Simulation summary

Q: What does PET-MAD (a learned potential that was trained on r2SCAN), at its own relaxed structure and not DFT's give for anglesite (PbSO4) in Pnma?
A: The atomic volume is 13.3 Å³ per atom.

Q: What does r2SCAN0 give for Sr4CaO5 in I4/m (remark: without LO-TO splitting)?
A: The top zone-centre optical mode is 389 1/cm.

Task: estimate the DFT (r2SCAN) result for BaWSe4 in I41/amd (-2% biaxial strain in the (001) plane) (remark: without LO-TO splitting).
Answer: top zone-centre optical mode 324 1/cm

Task: estimate the r2SCAN+U result for NaCu2ScF8 in I422.
Answer: ρ 4.23 g/cc and energy relative to the most stable decomposition products 3 meV per atom

Q: What does DFT (r2SCAN) give for SrP2O6 in P-1?
A: The ΔE(VB1–VB2) is 0.04 eV.

Q: What does r2SCAN + spin-orbit coupling give for AgSnAsTe3 in P2_1/m (remark: The undoped crystal's own electrons and holes change the coefficient by 10 μV/K or more up to 10¹⁹ per cm³ at 600 K and up to 10²⁰ at 900 K, and the second set's often at heavier doping and lower temperature too. Those values, of which some even have their sign reversed, hang on the gap, and on giving electrons and holes the same relaxation time. r2SCAN usually makes a gap too narrow. HSE06 gives these bands a gap of 0.54 eV)?
A: The undoped conductivity-to-relaxation-time ratio in the third most conductive principal direction at 300 K is 0.0022 ×10¹⁸ per Ω m s, the undoped conductivity-to-relaxation-time ratio in the third most conductive principal direction at 600 K is 0.21 ×10¹⁸ per Ω m s and the undoped conductivity-to-relaxation-time ratio in the third most conductive principal direction at 900 K is 1.1 ×10¹⁸ per Ω m s.

Q: What does DFT (r2SCAN) give for Bi6IrO12 in R-3?
A: The atomic volume is 15.2 Å³ per atom.

Q: What does DFT (r2SCAN) give for a pair made of a substitutional carbon impurity at the oxygen site and a substitutional lithium impurity at the gallium site in β-Ga2O3 in C2/m (remark: C_O–Li_Ga(-2) has rearranged away from the named sites)?
A: The pairing energy (positive if bound) for C_{O}⁰ + Li_{Ga}²⁻ -> (C_{O}–Li_{Ga})²⁻ is -0.35 eV.

Q: What does DFT (r2SCAN) give for Ba2Ta2O7 in Imma?
A: The average Bader charge of Ba is 1.60 e, the average Bader charge of Ta is 3.04 e and the average Bader charge of O is -1.32 e.

Q: What does DFT (r2SCAN) give for Pd4AgAu5 in P4/mmm?
A: The R at λ = 450 nm is 53 %, the R at λ = 550 nm is 60 %, the R at λ = 633 nm is 64 % and the R at λ = 650 nm is 65 %.

Task: estimate the r2SCAN and r2SCAN+rVV10 result for Rb2PdSe2 in Immm.
Answer: high-frequency relative permittivity 5.71, ε_ion 2.84, index of refraction 2.39, birefringence δ 1.003, R (below Eg) 0.168 and electronic part of the polarisability (αel) 21.0 Å³ per formula unit

In the lab, GeTe (R3m) shows a formation enthalpy of -7.8 kcal/mol, or -0.169 eV/atom (298 K).
Q: What does r2SCAN+rVV10 give for GeTe in P6_3mc?
A: The heat of formation is -0.07 eV/atom.

Q: What does PET-OMat-S (machine-learned potential) give for Y5Bi4Te in I4/m?
A: The wavenumber of the lowest-lying optical phonon at the Brillouin zone centre (negative if imaginary) is 46.41 1/cm.

Task: estimate the DFT (r2SCAN) result for Mg3SiO4F2 in Pnma (for T = 600 K).
Answer: phonon thermal conductivity (κph) 4.7 W m-1 K-1, kL (no isotope scattering) 4.8 W m-1 K-1, lattice thermal conductivity including grain-boundary scattering (100 nm grains) 4.0 W m-1 K-1, phonon thermal diffusivity Dph 1.3 mm²/s, isochoric volumetric heat capacity 3.55 MJ/(m³ K) and mode-heat-capacity-weighted average anharmonic linewidth as a percentage of frequency 3.0

Q: What does hybrid DFT (HSE06) give for holes trapped by the film itself in amorphous Hf2Si2O5N2 (mean over sites) (remark: this method failed its lab check in oxides; a learned potential made the glass)?
A: The double donor level (+/2+) above Ev is 0.74 eV, the double donor level (+/2+) below Ec is 3.64 eV, the donor level (0/+) above Ev is 0.72 eV, the donor level (0/+) below Ec is 3.67 eV, the transition level (0/2+) above Ev is 0.73 eV and the transition level (0/2+) below Ec is 3.65 eV.

Q: What does r2SCAN+rVV10 give for LiSn3 in I4/mmm?
A: The ρ is 6.22 g/cc, the energy relative to the most stable decomposition products is 98 meV per atom, the cohesive energy of the solid is 3.08 eV/atom and the D(EF) is 0.36 per eV per atom.

Q: What does DFT (r2SCAN) give for La2Ga4Al3 in Cmce?
A: The ε1 at 633 nm is -7.1 and the dielectric loss factor ε″ at 633 nm wavelength is 31.

Q: What does DFT (r2SCAN) give for CaReO3 in Imm2?
A: The me* is 0.95 m_0.

Q: What does r2SCAN shifted to the HSE06 gap give for Cs6PoO6 in R-3?
A: The refractive index at 589 nm (E ⊥ c) is 1.97 and the refractive index for 589 nm light polarised parallel to the c-axis is 1.96.

Q: What does r2SCAN+rVV10 give for a self-trapped electron polaron in Cu2SiTe3 in Cc (remark: no self-trapped carrier was found)?
A: The trapping energy E_trap is 0.00 eV.

Task: estimate the DFT (r2SCAN) result for a (211)-oriented NbMnCo2 surface in Fm-3m.
Answer: surface energy γ 2.83 J/m²

Task: estimate the DFT (r2SCAN) result for MnFeSi in P-62m.
Answer: vib. free energy (50 K) 46 meV per atom, vib. free energy (100 K) 45 meV per atom, vib. free energy (200 K) 33 meV per atom, vib. free energy (298 K) 13 meV per atom, vib. free energy (600 K) -91 meV per atom and vib. free energy (1000 K) -286 meV per atom

Q: What does DFT (r2SCAN) give for Ti2Ru3Ge in Cmmm?
A: The D(EF) is 0.11 per eV per atom.

Task: estimate the AM05 result for NaGeH in P2_1/m.
Answer: wavenumber of the lowest-lying optical phonon at the Brillouin zone centre (negative if imaginary) 109.5 1/cm

In the lab, unstrained BaWO4 (I41/a) shows a static permittivity of 8.4 (powder, microwave permittivity measurement).
Q: What does DFT (r2SCAN) give for tetragonal BaWO4 (ε_biax = +3% in the (001) plane, all other strains zero)?
A: The static dielectric constant κ is 9.9.

Q: What does r2SCAN+rVV10 give for Sr2GaAsTe5 in Cmc21?
A: The heat of formation is -0.99 eV/atom.

Q: What does hybrid DFT (HSE06) give for Li3FeN2 in Ia-3?
A: The calculated energy gap is 2.64 eV.

Q: What does DFT (r2SCAN) give for YNbSi in I4/mmm?
A: The Y 4d projected DOS at the Fermi level (states/eV per Y atom) is 0.55, the Nb 4d projected DOS at the Fermi level (states/eV per Nb atom) is 0.84 and the Si 3p projected DOS at the Fermi level (states/eV per Si atom) is 0.31.

Q: What does DFT (r2SCAN) give for PtSc6Se5 in C2/m?
A: The stiffness matrix element C44 is 58.6 GPa, the stiffness matrix element C55 is 57.1 GPa, the stiffness matrix element C66 is 49.5 GPa, the stiffness matrix element C15 is -13.5 GPa, the stiffness matrix element C25 is 11.4 GPa and the stiffness matrix element C35 is -2.2 GPa.

Task: estimate the DFT (r2SCAN) result for amorphous C10Si10Ta40W40 (remark: a learned potential made the glass; this method failed its lab check).
Answer: κ_tot at 100 K 1.81 W m-1 K-1, κ_tot at 150 K 2.55 W m-1 K-1, κ_tot at 200 K 3.28 W m-1 K-1, κ_tot at 250 K 4.00 W m-1 K-1, κ_tot at 400 K 6.18 W m-1 K-1 and κ_tot at 500 K 7.65 W m-1 K-1

Task: estimate the r2SCAN + spin-orbit coupling result for FeNbTe3 in P2_1/m.
Answer: magneto-crystalline anisotropy energy density K_MCA 0.20 MJ/m³ and magnetocrystalline anisotropy energy 0.16 meV per magnetic atom

Task: estimate the r2SCAN+U result for BaMn(AsO4)2 in C2/m (for T = 600 K).
Answer: third-order anharmonic force in classically sampled thermal configurations as a percent of the harmonic force 21, four-phonon percentage of the total scattering rate of heat-carrying phonons 27 and percentage of κ_lat carried by phonon coherences 34